- CuAg2Pt3 (space group P-3m1), uniaxial strain ∥ [11-20]: +1%: DFT-PBEsol (remark: without LO-TO splitting) highest Γ-point phonon frequency 242 cm^-1
- pyrite-type CdO2: DFT-r2SCAN (remark: without LO-TO splitting) highest Γ-point phonon frequency 874 cm^-1
- Ca3Hg2Ga (space group P4/mmm): DFT-HSE06 (remark: without LO-TO splitting) highest Γ-point phonon frequency 180 cm^-1
- InAl3SbAs3 (space group P3m1), +1.5% biaxial strain in the (10-10) plane: DFT-HSE06 (remark: without LO-TO splitting) highest Γ-point phonon frequency 366 cm^-1
- Ga2AlPBi2 (space group I-4m2): DFT-PBEsol (remark: without LO-TO splitting) highest Γ-point phonon frequency 323 cm^-1
- Rb2AgZrOF5 (space group I4mm): DFT-PBEsol (remark: without LO-TO splitting) highest Γ-point phonon frequency 798 cm^-1
- AgCa2Ge2 (space group C2/m): MACE-MPA-0 (machine-learned potential) (remark: without LO-TO splitting) highest Γ-point phonon frequency 210 cm^-1
- MnBaSi (space group P4/nmm): r2SCAN+D3(BJ) (remark: without LO-TO splitting) highest Γ-point phonon frequency 306 cm^-1
- AlGaLiSc (space group Pmmm): DFT-PBEsol (remark: without LO-TO splitting) highest Γ-point phonon frequency 409 cm^-1
- Ga4N3As (space group P3m1), -1.5% uniaxial strain along [1-100]: DFT-PBEsol (remark: without LO-TO splitting) highest Γ-point phonon frequency 628 cm^-1
- YZn2Al (space group P63/mmc): DFT-PBEsol (remark: without LO-TO splitting) highest Γ-point phonon frequency 282 cm^-1
- PbCaBa2S4 (space group P2/m): optPBE-vdW (remark: without LO-TO splitting) highest Γ-point phonon frequency 241 cm^-1
- Zn2Cu4Y (space group I4/mmm): SevenNet-0 (machine-learned potential) (remark: without LO-TO splitting) highest Γ-point phonon frequency 248 cm^-1
- MnPtBr6 (space group R-3): DFT-PBEsol (remark: not the ground state; without LO-TO splitting) highest Γ-point phonon frequency 211 cm^-1
- BiCdS2Cl (space group Pnma): DFT-r2SCAN (remark: without LO-TO splitting) highest Γ-point phonon frequency 315 cm^-1
- SO2 (space group Aea2), P = 1 GPa: PET-OMAD-S+D3(BJ) (machine-learned potential) (remark: without LO-TO splitting) highest Γ-point phonon frequency 1272 cm^-1; vs lab value: SO2 (Aea2) at ambient pressure: highest zone-centre phonon 1322 cm⁻¹ (infrared absorption)